When unstrained Zr2Al (phase not stated) is measured, the band gap is 0 eV (metallic, no gap). According to rev-vdW-DF2, Zr$_2$Al (space group #194) (in the Ti$_2$Al lattice) has a theoretical band gap of 0.0 eV.
As measured, Zn5CdSe6 (alloy, F-43m) has a band gap of 2.43 eV (295 K, free-exciton photoluminescence). At the r2SCAN level, Zn$_5$CdSe$_6$ (space group #157) shows a theoretical band gap of 1.7 eV.
At the r2SCAN level, La2YMn4Sn4 (space group Immm) (at 6 GPa) (remark: not the ground state) shows a theoretical band gap of 0.0 eV.
In the lab, CsMgCl3 (P63/mmc) shows a band gap of 8.5 eV. At the GW (G₀W₀@HSE06) level, cubic perovskite cesium magnesium chloride (space group #221) shows a theoretical band gap of 7.4 eV.
According to HSE06, K4Pt3S5 (space group P63/mcm) has a theoretical band gap of 2.6 eV.
According to HSE06, BaGa$_2$Se$_4$ (space group #70) has a theoretical band gap of 3.0 eV.
According to r2SCANh, Sr$_3$MgZr$_4$(AsO$_4$)$_8$ (space group #8) has a theoretical band gap of 4.8 eV.
At the PBEsol level, CuRuFeAl (space group #216) shows a theoretical band gap of 0.0 eV.
At the r2SCAN level, Co$_5$In$_6$ (space group #71) shows a theoretical band gap of 0.0 eV.
At the HSE06+D3 level, ThPo$_2$ (space group #164) shows a theoretical band gap of 1.1 eV.
According to SCAN0, chromium(II) oxide (space group #131) has a theoretical band gap of 4.4 eV.
According to HSE06, Ca$_5$BC$_4$Cl$_3$ (space group #63) has a theoretical band gap of 1.4 eV.
When OsS2 (Pa-3) is measured, the optical gap is 2.0 eV (298 K). According to HSE06, pyrite-type osmium disulfide has a theoretical band gap of 0.8 eV.
At the r2SCAN level, ScTi$_2$AlC (space group #123) shows a theoretical band gap of 0.0 eV.
At the HSE06 level, C8H9NO6 (space group Pc) shows a theoretical band gap of 5.1 eV.
At the r2SCAN0 level, Rb$_2$ZrI$_3$Br$_3$ (space group #160) (superlattice period 1 + 1) shows a theoretical band gap of 3.9 eV.
At the HSE06 level, NaPt$_2$Te$_3$ (space group #166) shows a theoretical band gap of 0.8 eV.
At the HSE06 level, TiSiC$_2$ (space group #115) (P = 3 GPa) shows a theoretical band gap of 1.5 eV.
According to r2SCAN0, zirconium trichloride (space group #193) has a theoretical band gap of 2.3 eV.
According to HSE06, PbPuO₅ (space group C2/c) has a theoretical band gap of 1.9 eV.
At the r2SCAN+rVV10 level, Na$_2$SrP$_2$S$_6$·8H$_2$O (space group #15) shows a theoretical band gap of 3.7 eV.
At the HSE06 level, ordered Sc$_2$HfAl$_{0.5}$In$_{0.5}$C (space group #139) shows a theoretical band gap of 0.0 eV.
At the HSE06 level, Pt3Sb2 (space group Ibam) shows a theoretical band gap of 0.0 eV.
According to HSE06, C$_{14}$H$_{12}$Br$_4$ (space group #2) has a theoretical band gap of 3.1 eV.